Crystal	Symmetry	Case	Method	Remark	Result	lab value
tantalum tetratelluride (TaTe$_{4}$)	P4/mcc, tetragonal	-	r2SCAN+rVV10	-	ΔE$_{f}$ -0.28 eV/atom	-
YPt4Al	Pmma	-	r²SCAN	-	magnetization M 0.00 μB/atom	-
Sm$_{2}$MgO$_{2}$Se$_{2}$	P4$_{2}$/nmc, tetragonal	-	PBE	-	density 5.89 g/cm^3; energy above the lowest-energy combination of other phases 33 meV atom⁻¹	-
ZrCoNiAl	F-43m, cubic	-	r²SCAN	-	density 6.89 g/cm^3; cohesive energy per atom 5.24 eV/atom; electronic DOS g(E$_{F}$) 0.18 per eV per atom	-
wurtzite gallium nitride	P6$_{3}$mc, hexagonal	ε$_{biax}$ = -2.25% in the (0001) plane	GW (G0W0 from PBEsol)	-	theoretical bandgap energy 3.27 eV	unstrained GaN (wurtzite, P63mc): band gap 3.5 eV
CdZnCl$_{4}$	-	2D sheet	PW91	-	CBM depth below vacuum 4.00 eV	-
MgCdSe$_{2}$	R-3m, rhombohedral	-	PBEsol	-	bulk elastic modulus 68 GPa	-
Rb2AtI6Br	P1	-	r2SCAN+rVV10	-	frequency of the softest optical mode at the Brillouin-zone center 21 cm⁻¹; maximum zone-center phonon frequency with LO-TO splitting 174 cm⁻¹	-
(SClF2)(AsF6)	P21	-	r2SCAN+D4	-	density 2.97 g/cm^3; energy above the lowest-energy combination of other phases 10 meV atom⁻¹	-
SrPbS$_{2}$	R-3m, rhombohedral	-	HSE06	-	theoretical bandgap energy 2.46 eV	-
W$_{6}$C$_{5}$	C2/m, monoclinic	-	r2SCAN+rVV10	-	DOS near E$_{F}$ (about ±0.4 eV) 0.322 states/eV per atom	-
chalcopyrite ZnSnAs2	I-42d	-	PBEsol	without LO-TO splitting	highest-frequency Γ mode without LO–TO splitting 239 cm⁻¹	-
TiSi2-type titanium digermanide	-	(010) surface, 6.5 Å thin film	PBE+rVV10L	doubtful: it includes the strain energy of another functional's geometry	E$_{surf}$ 1.47 J/m2	-
CuInGe2P4	Pc	-	r2SCAN, averaged at 300 K	-	mean hole effective mass m$_{h}$* 0.48 m₀	-
SrIn$_{4}$	I4/mmm, tetragonal	wavelength: 300, thickness: 10	PBEsol	-	plasma energy (minimum over polarisation directions) 2.74 eV; ratio of the second-largest to the largest principal plasma energy 1; reflectance (300 nm) 71 %; localized surface plasmon resonance quality factor −ε$_{1}$/ε$_{2}$ at 300 nm 1.57; lightness index L* 85; a* (+ red, − green) -2	-
K$_{2}$W$_{3}$Mo$_{3}$S$_{6}$	P-6, hexagonal	-	r²SCAN	-	density 6.10 g/cm^3; energy above the lowest-energy combination of other phases 23 meV atom⁻¹; cohesive energy per atom 5.14 eV/atom	-